DFT results

formula, space group, case, functional, remark, result, measured
nickel(II) metavanadate, C2/m, for T = 600 K, r2SCAN+U, -, lattice thermal conductivity within one 100 nm grain (a) 2.6 W/(m K); lattice thermal conductivity within one 100 nm grain (b) 3.8 W/(m K); lattice thermal conductivity within one 100 nm grain (c) 2.4 W/(m K), -
Ca2Mg2CuP3, P63/mmc, at 300 K, DFT-r2SCAN, -, lattice thermal conductivity within one 100 nm grain (a) 4.6 W/(m K); lattice thermal conductivity within one 100 nm grain (b) 4.6 W/(m K); lattice thermal conductivity within one 100 nm grain (c) 2.4 W/(m K), -
cesium yttrium diphosphate(001) slab, P21/c, terminated by O over O and Cs, DFT-r2SCAN, -, outer atoms move out from slab middle (O) 0.01 Å, -
WPdBaO6, P312, -, DFT-r2SCAN, -, energy above hull 79 meV/atom; cohesive energy 5.45 eV/atom; density 6.35 g/cm³; formation energy with spin-orbit coupling -1.984 eV/atom, -
MoV2SiO6, P1, for T = 600 K, r2SCAN+U, -, lattice thermal conductivity within one 100 nm grain (a) 4.1 W/(m K); lattice thermal conductivity within one 100 nm grain (b) 4.2 W/(m K); lattice thermal conductivity within one 100 nm grain (c) 4.7 W/(m K), -
Pt3Hf10B17, Amm2, -, DFT-r2SCAN, -, energy of formation -1.1 eV/atom, -
S, P3221, -, HSE06+D3, -, volume 27 Å³/atom, S (Fddd): volume 25.78 Å³/atom (diffraction)
InZn2Pd5Y2, P4/mbm, -, DFT-r2SCAN, -, "electrons per atom (filled shells, In 5s) 1.2; band centre from the Fermi level (filled shells, In 5s) -6.04 eV; electrons per atom (filled shells, In 5p) 2.4; band centre from the Fermi level (filled shells, In 5p) -2.80 eV", -
a-GeAsSe (atomic ratio Ge:As:Se = 32:13:55), -, -, DFT-r2SCAN, a learned potential made the glass, static dielectric constant 12.723, -
CsNaAc2O4, Cmcm, -, DFT-r2SCAN, -, field gradient Vzz (Cs) 6.12 ×10²¹ V/m²; field gradient's asymmetry (Cs) 0.37; quadrupole coupling size (Cs) 0.508 MHz; highest NQR line (Cs) 0.107 MHz; field gradient Vzz (Na) 1.83 ×10²¹ V/m²; field gradient's asymmetry (Na) 0.63, -
In4IrLa, Cmcm, -, DFT-r2SCAN, -, shear modulus 33.8 GPa; Young's modulus 88.9 GPa; Poisson ratio 0.31; density 9.16 g/cm³; hydrostatic bulk modulus 79.3 GPa; universal anisotropy index 1.0, -
C8H24Cl4N2Pb, Cmc21, -, r2SCAN+rVV10, -, energy of formation -0.4 eV/atom, -
ZnAgBaGe2, I-4m2, -, DFT-r2SCAN, -, mean Bader basin volume (Ba) 25.6 Å³; mean Bader basin volume (Ag) 21.5 Å³; mean Bader basin volume (Zn) 17.3 Å³; mean Bader basin volume (Ge) 23.6 Å³, -
Li5CuO4, C2/m, "-1.5% biaxial strain in the (100) plane, other dimensions held", DFT-PBEsol, -, lowest optical phonon at the zone centre (negative if imaginary) 243.7 cm⁻¹, -
ferric niobate, Pna21, -, r2SCAN+U, -, mean Bader basin volume (Fe) 7.7 Å³; mean Bader basin volume (Nb) 9.1 Å³; mean Bader basin volume (O) 12.3 Å³, -
magnesium heptaboride, Imma, -, DFT-r2SCAN, -, nearest neighbours (B–B) 1.74 Å; nearest neighbours (Mg–B) 2.17 Å, -